cubic Co$_{3}$O$_{4}$ / GGA-PBE / lattice constant a: 8.102 Å; vs experiment: a = 8.126 Å (spinel)
27H-SiC in P3m1, trigonal, -0.5% biaxial strain in the (0001) plane / HSE06 hybrid DFT / lattice constant a: 3.058 Å / lattice constant c: 67.93 Å / density: 3.268 g/cm³ / mean distance to the nearest neighbour: 1.875 Å / shortest distance from C to its first shell of neighbours: 1.873 Å / longest distance from C to its first shell of neighbours: 1.889 Å; vs experiment: unstrained SiC (27H, P3m1): a = 3.079, c = 67.996 Å; unstrained SiC (phase not stated): density 3160 kg/m³, or 3.16 g/cm³ (293 K, high purity)
Sc$_{4}$AsSb$_{2}$Bi in P2/m, monoclinic / r2SCAN meta-GGA / lattice constant a: 7.118 Å / lattice constant b: 4.098 Å / lattice constant c: 7.145 Å
alpha-Si$_{3}$N$_{4}$ in P31c, trigonal, Pd substitutional on Si (site 1 of 2), 1 in 12 / HSE06 hybrid DFT / lattice constant a: 7.768 Å / lattice constant c: 5.642 Å / mean distance from the doped site to its 4 nearest neighbours: 1.969 Å / change in volume per atom: 2.553 %
Ag2PdO2 in Immm / r2SCAN meta-GGA / lattice constant a: 3.012 Å / lattice constant b: 4.552 Å / lattice constant c: 9.948 Å; vs experiment: a = 3.008, b = 4.555, c = 9.898 Å (diffraction, on the paper's own axes)
Zr$_{2}$TiRh$_{3}$ in Immm, orthorhombic, +3% uniaxial strain along [001] / r2SCAN meta-GGA / lattice constant a: 3.172 Å / lattice constant b: 4.282 Å / lattice constant c: 15.19 Å / density: 8.673 g/cm³ / mean distance to the nearest neighbour: 2.665 Å / shortest distance from Ti to its first shell of neighbours: 2.629 Å
V$_{2}$Rh$_{2}$In in I4/mmm, tetragonal / r2SCAN meta-GGA / lattice constant a: 2.960 Å / lattice constant c: 16.85 Å / density: 9.504 g/cm³ / mean distance to the nearest neighbour: 2.610 Å / mean distance from V to its 8 nearest neighbours: 2.569 Å
ordered K$_{2}$Na$_{0.5}$Li$_{0.5}$BP$_{2}$ in Cm, monoclinic, at 1 GPa / r2SCAN meta-GGA / lattice constant a: 11.97 Å / lattice constant b: 4.856 Å / lattice constant c: 11.84 Å / density: 1.850 g/cm³ / mean distance to the nearest neighbour: 2.368 Å / shortest distance from B to its first shell of neighbours: 1.760 Å
CrPt$_{6}$Sb in P4/mmm, tetragonal / GGA-PBEsol / lattice constant a: 3.939 Å / lattice constant c: 7.954 Å
Ga2AlN3 in Cc, Mn substituting for Al, 1 in 6 / r2SCAN meta-GGA / lattice constant a: 9.480 Å / lattice constant b: 5.494 Å / lattice constant c: 6.046 Å / mean distance from the doped site to its 4 nearest neighbours: 1.967 Å / change in volume per atom: 0.786 %
chalcopyrite CdGeP$_{2}$ in I$\bar{4}$2d, tetragonal / revTPSS / lattice constant a: 5.774 Å / lattice constant c: 10.811 Å; vs experiment: a = 5.741, c = 10.775 Å (chalcopyrite, 298 K)
Tl$_{4}$Ta$_{2}$S$_{11}$ in P$\bar{1}$, triclinic / DFT-LDA / lattice constant a: 7.363 Å / lattice constant b: 8.634 Å / lattice constant c: 13.063 Å / cell angle α: 73.86 degrees / cell angle β: 88.52 degrees / cell angle γ: 86.67 degrees
C$_{6}$H$_{3}$Cl$_{2}$NO$_{2}$ in P2$_{1}$/m, monoclinic, at 6 GPa / r2SCAN+D3(BJ) / lattice constant a: 3.411 Å / lattice constant b: 12.87 Å / lattice constant c: 6.431 Å / density: 2.281 g/cm³ / mean distance to the nearest neighbour: 1.264 Å / shortest distance from O to its first shell of neighbours: 1.226 Å; vs experiment: C6H3Cl2NO2 (P21/m): a = 3.812, b = 13.645, c = 6.898 Å (single crystal, 100 K, single-crystal X-ray diffraction, on the paper's own axes)
Ru3Sn7 in Im-3m / rev-vdW-DF2 / lattice constant a: 9.423 Å; vs experiment: a = 9.351 Å (Ir3Sn7 type (D8f))
CuF$_{3}$ in C2/m, monoclinic / HSE06+D3 / lattice constant a: 5.023 Å / lattice constant b: 8.690 Å / lattice constant c: 4.858 Å / density: 4.014 g/cm³ / mean distance to the nearest neighbour: 1.895 Å / β of the conventional cell: 109.9 °
RuRhNiAg in Cmm2, orthorhombic / GGA-PBEsol / lattice constant a: 2.745 Å / lattice constant b: 4.461 Å / lattice constant c: 8.960 Å / density: 11.22 g/cm³ / mean distance to the nearest neighbour: 2.497 Å
SrGeP$_{2}$O$_{8}$ in C2/m, monoclinic, Sn substitutional on Ge, 1 in 4 / r2SCAN meta-GGA / lattice constant a: 7.923 Å / lattice constant b: 5.131 Å / lattice constant c: 7.400 Å / mean distance from the doped site to its 6 nearest neighbours: 2.024 Å / change in volume per atom: 2.423 %
post-perovskite CaPtO$_{3}$ / AM05 / lattice constant a: 3.142 Å / lattice constant b: 9.839 Å / lattice constant c: 7.328 Å; vs experiment: a = 3.126, b = 9.92, c = 7.351 Å (on the paper's own axes)
AgZnPS$_{2}$O$_{2}$ in C2, monoclinic / HSE06 hybrid DFT / lattice constant a: 7.502 Å / lattice constant b: 8.511 Å / lattice constant c: 5.165 Å / density: 3.888 g/cm³ / mean distance to the nearest neighbour: 1.884 Å / β of the conventional cell: 128.9 °
ordered Ga$_{0.4}$Sc$_{0.6}$N in C2/m, monoclinic / r2SCAN meta-GGA / lattice constant a: 9.735 Å / lattice constant b: 4.463 Å / lattice constant c: 6.836 Å / density: 5.321 g/cm³ / mean distance to the nearest neighbour: 2.122 Å / β of the conventional cell: 133.7 °
LaYTa$_{2}$O$_{8}$ in P2, monoclinic, +1.2% biaxial strain in the (001) plane / r2SCAN meta-GGA / lattice constant a: 5.276 Å / lattice constant b: 5.671 Å / lattice constant c: 5.351 Å / density: 7.494 g/cm³ / mean distance to the nearest neighbour: 1.993 Å / shortest distance from Ta to its first shell of neighbours: 1.871 Å
Ir$_{2}$PdZn$_{3}$ in P4/mmm, tetragonal / r2SCAN meta-GGA / lattice constant a: 3.017 Å / lattice constant c: 8.988 Å / density: 13.94 g/cm³ / mean distance to the nearest neighbour: 2.597 Å / mean distance from Pd to its 14 nearest neighbours: 2.793 Å
Nb$_{5}$Ge$_{3}$ in I4/mcm, tetragonal, at 5 GPa / r2SCAN meta-GGA / lattice constant a: 6.634 Å / lattice constant c: 11.92 Å / density: 8.641 g/cm³ / mean distance to the nearest neighbour: 2.609 Å / shortest distance from Ge to its first shell of neighbours: 2.518 Å / longest distance from Ge to its first shell of neighbours: 2.980 Å; vs experiment: Nb5Ge3 (W5Si3 type, I4/mcm) at ambient pressure: density 8.55 g/cm³ (X-ray density); Nb5Ge3 (tetragonal, I4/mcm) at ambient pressure: a = 10.165, c = 5.135 Å (X-ray diffraction)
ordered ZnCl$_{1.5}$Br$_{0.5}$ in Pmm2, orthorhombic / r2SCAN+D3(BJ) / lattice constant a: 3.696 Å / lattice constant b: 3.741 Å / lattice constant c: 10.80 Å / density: 3.525 g/cm³ / mean distance to the nearest neighbour: 2.300 Å
TiV$_{2}$Sn in P4$_{2}$/mmc, tetragonal / r2SCAN meta-GGA / lattice constant a: 5.082 Å / lattice constant c: 4.922 Å
Cd2Zn3Se2Te3 in Cm, Cl substituting for Se (next to 3 Cd and 1 Zn), 16.7% Cl / r2SCAN meta-GGA / lattice constant a: 14.30 Å / lattice constant b: 4.350 Å / lattice constant c: 10.64 Å / mean distance from the doped site to its 4 nearest neighbours: 2.749 Å / change in volume per atom: 1.290 %
YRuSn$_{3}$ in I4mm, tetragonal / r2SCAN meta-GGA / lattice constant a: 4.695 Å / lattice constant c: 11.04 Å / density: 7.452 g/cm³ / mean distance to the nearest neighbour: 2.698 Å / shortest distance between two atoms: 2.488 Å
Sc$_{3}$Au$_{3}$ZnSn$_{2}$ in Amm2, orthorhombic / r2SCAN meta-GGA (remark: doubtful: the k-mesh, or the interpolation on it, may be too coarse) / lattice constant a: 3.753 Å / lattice constant b: 13.05 Å / lattice constant c: 7.326 Å
IrGe$_{4}$ in P3$_{1}$21, trigonal, Pd substitutional on Ge (site 1 of 3), 1 in 24 / r2SCAN meta-GGA / lattice constant a: 6.225 Å / lattice constant c: 7.801 Å / mean distance from the doped site to its 9 nearest neighbours: 2.779 Å / change in volume per atom: -0.303 %
antifluorite K$_{2}$S / DFT-LDA / lattice constant a: 7.188 Å; vs experiment: a = 7.4 Å (cF12)
wadsleyite (Mg$_{2}$SiO$_{4}$) in Imma, orthorhombic, Mn substitutional on Mg (site 1 of 3), 1 in 8 / HSE06 hybrid DFT / lattice constant a: 5.741 Å / lattice constant b: 11.47 Å / lattice constant c: 8.306 Å / mean distance from the doped site to its 6 nearest neighbours: 2.136 Å / change in volume per atom: 1.669 %
Co$_{2}$PtNi$_{3}$ in R$\bar{3}$m, rhombohedral / GGA-PBEsol / lattice constant a: 5.029 Å / lattice constant c: 18.52 Å / density: 12.01 g/cm³ / mean distance to the nearest neighbour: 2.475 Å